r²SCAN with spin–orbit coupling run on tetragonal Ru5MnZr2B2 in P4/mbm finished: μ₀M_spin = 0.22 T
r²SCAN+U run on rhombohedral FeBi2YO6 in R3, at a temperature of 300 K finished: median mean free path Λ of thermal energy carriers = 15 nm, thermal-conductivity-weighted median phonon group velocity = 2.0 km s⁻¹, median phonon lifetime (heat-carrying modes) = 5.8 ps
r²SCAN run on orthorhombic ZnSc2N in Cmcm finished: Sc 3d partial density of states at the Fermi level per eV per Sc atom = 0.71, Zn 3d partial density of states at the Fermi level per eV per Zn atom = 0.010, N 2p partial density of states at the Fermi level per eV per N atom = 0.036
r²SCAN+rVV10 run on monoclinic RuAgF7 in P2_1/c finished: mean atomic volume = 13.6 Å³/atom [measured: volume 14.41 Å³/atom (diffraction)]
r²SCAN run on Zr2TaRh3 in Immm finished: Ta NQCC (absolute value) = 861 MHz, maximum tantalum nuclear quadrupole resonance (NQR) frequency = 184 MHz
r²SCAN+rVV10 with HSE06 band edges run on trigonal BiI3 (bismuth triiodide) in P-31m, I vacancy defect, equilibrated with the crystal's decomposition phases (remark: further charges may be stable) finished: formation energy in the +1 charge state with the Fermi level at the valence band maximum = -0.44 eV, formation energy in the 0 charge state with the Fermi level at the valence band maximum = 1.21 eV, formation energy in the -1 charge state with the Fermi level at the valence band maximum = 2.82 eV
r²SCAN with HSE06 band edges run on monoclinic WYN3 in P2_1/m, W-site Nb (remark: further charges may be stable) finished: (3+/-) defect level above the top of the valence band = 0.57 eV, (3+/-) defect level below the bottom of the conduction band = 1.82 eV
r²SCAN run on Sc2TaCo2 in Immm finished: Co-projected spin moment magnitude from a calculation with spin-orbit coupling = 0.43 μ_B
HSE run on monoclinic Rh5CsS8 in C2/m finished: calculated min. direct gap = 1.74 eV, calculated band gap with SOC = 1.39 eV
r²SCAN run on Nb2Co4P3 in P-62m finished: mean atomic volume = 12.1 Å³/atom
r²SCAN+rVV10 shifted to the HSE06 gap run on Na2TmYTe4 in P2/m finished: RI (λ = 589 nm, ⊥ ab plane) = 2.71, refractive index at 589 nm for light polarized along b = 3.01, a-axis refractive index at 589 nm = 3.01
r²SCAN run on NaPb2LaSe4 in Imma, (100) surface finished: specific surface energy = 0.28 J m⁻²